Ionization potential
- Cu: 745 kJ/mol
- Zn: 906 kJ/mol
- Ga: 579 kJ/mol
- Ge: 762 kJ/mol
- As: 944 kJ/mol
- Se: 941 kJ/mol
- Br: 1140 kJ/mol
- Kr: 1351 kJ/mol
- Rb: 403 kJ/mol
- Sr: 549 kJ/mol